Calculated properties

Ga₂F₃ (space group C2/m) was studied in PET-MAD-S 1.6 (machine-learned potential) (remark: without LO-TO splitting), where its highest optical phonon frequency at Γ equals 482 cm-1.

Hg4SSe3 (space group R3m) was studied in r2SCAN (remark: without LO-TO splitting), where its highest optical phonon frequency at Γ equals 245 cm-1.

LiVCoAl (space group F-43m) (under biaxial strain of -2.4% in the (001) plane) was studied in HSE06 (remark: without LO-TO splitting), where its highest optical phonon frequency at Γ equals 564 cm-1.

Al5GaSn (space group P4/mmm) was studied in HSE06 (remark: without LO-TO splitting), where its highest optical phonon frequency at Γ equals 267 cm-1.

Within PBEsol, BaNa4Y4 (space group I4/mmm) (remark: without LO-TO splitting) is found to have a highest optical phonon frequency at Γ of 154 cm-1.

YSc₂InN₄ (space group Pmmm) was studied in r2SCAN (remark: without LO-TO splitting), where its highest optical phonon frequency at Γ equals 620 cm-1.

Within PET-OMat-S (machine-learned potential), Ca₂Rh₃Cu (space group R-3m) (remark: without LO-TO splitting) is found to have a highest optical phonon frequency at Γ of 251 cm-1.

Within PBEsol, Nb₂CrRu (space group Fm-3m) (remark: without LO-TO splitting) is found to have a highest optical phonon frequency at Γ of 247 cm-1.

Within r2SCAN+U, sarcopside Fe3(PO4)2 (space group P21/c) (remark: without LO-TO splitting) is found to have a highest optical phonon frequency at Γ of 1135 cm-1.

Within HSE06, BeTe (space group F-43m) (-1.5% uniaxial strain along [110]) (remark: without LO-TO splitting) is found to have a highest optical phonon frequency at Γ of 485 cm-1. As measured, BeTe (F-43m) has a highest zone-centre phonon of 461 cm⁻¹ (film, Raman scattering).

In3GaAlSb5 (space group R3m) was studied in PBEsol (remark: without LO-TO splitting), where its highest optical phonon frequency at Γ equals 309 cm-1.

SrRuZnH₆ (space group R3m) was studied in PBEsol (remark: without LO-TO splitting), where its highest optical phonon frequency at Γ equals 1908 cm-1.